[r²SCAN] LaPd₂Si₂ in No. 139: atomic volume = 18 Å3/atom
[r²SCAN] BaCaNb₄O₈ in No. 13, no spin: atomic volume = 13 Å3/atom
[EAM (force field)] TiMo₂ in No. 164: atomic volume = 16 Å3/atom
[PET-OMat-S (machine-learned potential)] InTe in No. 225: atomic volume = 31 Å3/atom [experiment: volume 29.22 Å³/atom (diffraction)]
[r2SCAN+rVV10] CsLiAg₂Po₂ in No. 12: atomic volume = 31 Å3/atom
[r²SCAN] MgZr₂N₂Se₂ in No. 166: atomic volume = 17 Å3/atom
[GGA-PBEsol] delafossite CuAlO₂ in No. 166, -1% biaxial strain in the (0001) plane: atomic volume = 10 Å3/atom [experiment: unstrained CuAlO2 (R-3m): volume 10.04 Å³/atom (diffraction)]
[HSE] BaAgAs in No. 194: atomic volume = 28 Å3/atom [experiment: volume 27.32 Å³/atom (diffraction)]
[r²SCAN] MgSnGeO5 in C2/c: atomic volume = 13 Å3/atom
[MACE-MPA-0 (machine-learned potential)] NbRuNiAl in No. 99: atomic volume = 14 Å3/atom
[optB88-vdW] NbMoSe₂S₂ in No. 6, 2 + 2 superlattice: atomic volume = 20 Å3/atom
[GGA-PBEsol] TiP-type ZrAs, -1% biaxial strain in the (0001) plane: atomic volume = 20 Å3/atom [experiment: unstrained ZrAs (P63/mmc): volume 20.16 Å³/atom (diffraction)]